Simulation summary

AuCuZn2 (Pmmn) (-0.8% biaxial strain in the (001) plane) was studied in vdW-DF3-opt1, where its cell volume per atom equals 13.9 Å³/atom. Experiment gives unstrained AuCuZn2 (Fm-3m) a volume of 14.38 Å³/atom (diffraction).

A neutral P vacancy (site 6 of 6) in In3GaAl2P6 (Cm) (36-atom cell, from the pure elements) was studied in r2SCAN+rVV10, where its formation enthalpy equals 3.09 eV.

Pd₂Pt₇AuAg (Cm, No. 8) (ε_biax = -0.5% in the (010) plane) was studied in PBEsol, where its cell volume per atom equals 15.1 Å³/atom.

LiAlSeS (Cc, No. 9) was studied in r2SCAN, where its average electron effective mass equals 0.42 m_e.

K2ZnP2O7 (P42/mnm) was studied in r2SCAN (remark: without LO-TO splitting), where its top zone-centre optical mode equals 1251 cm^-1.

La₂Sc₂Pt₂O (I4/mmm, No. 139) was studied in r2SCAN, where its elastic constant C11 equals 135 GPa, its elastic constant C12 equals 90.5 GPa, its elastic constant C13 equals 86.8 GPa, its elastic constant C33 equals 118 GPa, its elastic constant C44 equals 28.9 GPa and its elastic constant C66 equals 42.3 GPa.

Within r2SCAN, SrCa₂O₃ (Immm, No. 71) is found to have a crystal density of 4.00 g cm⁻³, an energy relative to competing phases of 30 meV atom⁻¹ and a cohesive energy of 5.52 eV/atom.

Within HSE06, Ti₂AgAl₃ (C2/m, No. 12) is found to have a N(E) within ~0.4 eV of EF of 0.324 states/eV per atom.

Within r2SCAN+rVV10, K3Ce2USe6 (C2/m) is found to have an energy above the convex hull of 0.0 meV atom⁻¹, a cohesive energy of 4.70 eV/atom, a crystal density of 4.96 g cm⁻³ and a heat of formation with spin-orbit effects included of -1.883 eV/atom.

C₁₉H₂₄N₄O₂ (P1, No. 1) was studied in r2SCAN+rVV10, where its Pugh's ratio B/G equals 2.41, its longitudinal elastic wave velocity (vl) equals 3.96 km/s, its vt equals 2.04 km/s, its mean sound velocity vm equals 2.29 km/s, its ΘD equals 333 K and its lower limit of lattice thermal conductivity equals 1.1 W/m·K.

Within r2SCAN with spin–orbit coupling, electron transport in MgZnSeS (R3m, No. 160) is found to have a thermopower at 900 K for a doping level of 1e+18 cm⁻³ of -422 μV/K, a thermopower at 900 K for a doping level of 1e+19 cm⁻³ of -231 μV/K and a thermopower at 900 K for a doping level of 1e+20 cm⁻³ of -84 μV/K.

Within optB88-vdW, the (10-10) surface of TaWN (P31m) (13.5 Å film) (remark: doubtful: it includes the strain energy of another functional's geometry) is found to have a surface energy σ of 2.71 J m-2.